Simulation summary

triclinic K2Cu3Se4O12 (P-1) was studied in r²SCAN and HSE06, where its total (electronic + ionic) dielectric constant equals 7.6. orthorhombic SnGaInY (Pmmm) was studied in r²SCAN, where its C44 equals 35.5 GPa, its C55 equals 28.8 GPa and its C66 equals 35.0 GPa. trigonal ordered W0.5Mo0.5S1.5Se0.5 (P3m1) (under uniaxial strain of +1.2% in the [0001] direction) was studied in r²SCAN+D3(BJ), where its lattice parameter a equals 3.200 Å, its c lattice constant equals 12.67 Å, its density equals 6.724 g cm⁻³, its mean nearest-neighbour distance equals 2.426 Å, its shortest center-to-vertex distance in the Se coordination polyhedron equals 2.520 Å and its maximum distance from Se to its first-shell neighbors equals 2.520 Å. Within r²SCAN, orthorhombic Ba2LiSi3 (Fddd) is found to have a V_zz(Li) of 0.31 ×10²¹ V/m², an EFG asymmetry (Li) of 0.06, a Li quadrupolar coupling magnitude of 0.298 MHz and a max. NQR freq. (Li) of 0.149 MHz. Within PBEsol+DMFT, Cu5CoPd3Pt (Pmm2) is found to have a largest long-lived d-shell local moment in the paramagnetic state of 1.782 μB and a largest instantaneous d-shell magnetic moment of 1.911 μB. Within r²SCAN+rVV10 with HSE06 band edges, Pd(111)/lithium niobate-structured LiNbO3(11−20) is found to have an electron injection barrier of 1.37 eV. Within HSE06 with spin–orbit coupling, electron transport in monoclinic ScAgSrSe3 (P21/m) is found to have a thermoelectric power at 300 K and a carrier density of 1e+18 cm⁻³ of -440 uV/K, a thermoelectric power at 300 K and a carrier density of 1e+19 cm⁻³ of -247 uV/K, a thermoelectric power at 300 K and a carrier density of 1e+20 cm⁻³ of -92 uV/K and a thermoelectric power at 300 K and a carrier density of 1e+21 cm⁻³ of -19 uV/K. AlH2P3O10 (P21/c) was studied in r²SCAN, where its electron DOS effective mass equals 0.53 m₀, its effective density of states in the conduction band at 300 K equals 9.6e+18 per cm³, its gap to the next-higher conduction band equals 1.21 eV, its effective mass of holes equals 22 m₀, its hole density-of-states effective mass equals 19 m₀ and its effective density of states in the valence band at 300 K equals 2e+21 per cm³. Within PBEsol, IrO2 (Pa-3) (at 20 GPa) is found to have an electronic DOS in a window of about ±0.4 eV centered on the Fermi energy of 0.583 states/eV per atom. D019 SnFe3 (P63/mmc) (under uniaxial strain of +1% in the [1-100] direction) was studied in r²SCAN+rVV10, where its cell volume per atom equals 14.0 Å³ per atom. As measured, unstrained SnFe3 (P63/mmc) has a volume of 13.98 Å³/atom (diffraction). a (100)-oriented tetragonal AlNiScN surface (P4/nmm) (slab thickness = 5.0 Å) was studied in PBEsol+DMFT, where its largest long-lived d-shell local moment in the paramagnetic state equals 0.220 μB, its largest instantaneous d-shell magnetic moment equals 1.000 μB and its quasiparticle mass renormalisation equals 1.397. hexagonal ordered InSe0.5S0.5 (P-6m2) was studied in r²SCAN+rVV10, where its ΔE_f equals -0.67 eV/atom. monoclinic ScY2Na3O6 (C2/m) was studied in r²SCAN, where its electron band mass equals 1.10 m₀. Si on Al's site in InAl4Sb5 (Imm2) (site 4d at 0 0.4 1.0) was studied in r²SCAN+rVV10 with HSE06 band edges, where its unpaired-spin count for q = +1 equals 0.00, its unpaired-spin count for q = 0 equals 1 and its unpaired-spin count for q = -1 equals 0.00. Within r²SCAN+rVV10, rhombohedral Cr2GeVTe6 (R3) is found to have a V atomic magnetic moment μ(V) of 2.00 μB. Within r²SCAN, orthorhombic Ti5Si4 (Pnma) is found to have a modulus of rigidity of 102 GPa and an elastic modulus of 249 GPa. Measurements on Ti5Si4 (P41212) find a Young's modulus of 241 GPa (polycrystal, nanoindentation at 50 mN). Within PET-MAD-S 1.6 (machine-learned potential), the point defect C_{P} (site 3 of 5) in monoclinic Mo8P5 (Pm) (1 out of 10) (remark: doubtful) is found to have a substitutional energy of 1.82 eV. The point defect Co_{Zn} in LiNbO3-type TiZnO3 was studied in HSE06, where its E(-/0) - E_VBM equals 4.11 eV and its E_CBM - E(-/0) equals 0.46 eV. Within LDA, trigonal Zr3Hf2N4 (P-3m1) (pressure: 12 GPa) (remark: doubtful) is found to have an electronic DOS in a window of about ±0.2 eV centered on the Fermi energy of 0.435 states/eV per atom. monoclinic La3PO3 (C2/m) was studied in r²SCAN, where its distance to the convex hull equals 50 meV per atom, its cohesive energy E_c equals 6.49 eV/atom and its density equals 5.68 g cm⁻³. AgHg2GaTe4 (I-42m) (-1.2% biaxial strain in the (001) plane) was studied in PET-OMAD-S+D3(BJ) (machine-learned potential), where its wavenumber of the lowest-lying optical phonon at the Brillouin zone centre (negative if imaginary) equals 14.18 cm⁻¹. a (110)-oriented cubic IrSrP surface (P213) (outermost layer half a plane of Sr, subsurface IrSrP) was studied in r²SCAN, where its perpendicular relaxation of the outermost strontium atoms away from the slab's central plane equals -0.24 Å. Within r²SCAN+rVV10, C3H3O3N3 (C2/c) is found to have a distance to the convex hull of 0.0 meV per atom, a cohesive energy E_c of 5.13 eV/atom and a density of 1.88 g cm⁻³. Within r²SCAN, trigonal Ti3O (P-31c) is found to have a mean linear CTE at 300 K of 7.3 ppm/K, a mean coefficient of linear thermal expansion from 300 to 1000 K of 8.5 ppm/K, a direction-averaged linear thermal expansivity at 300 K from a full quasi-harmonic calculation of 7.5 ppm/K, an electronic part of the thermal expansion of 0.1 ppm/K, a thermodynamic Gruneisen parameter (300 K) of 1.36 and a (∂P/∂T)_V at 300 K of 3.6 MPa/K. Experimentally, Ti3O (phase not stated) has a linear thermal expansion coefficient of 3.3 10⁻⁶/K (293 to 373 K).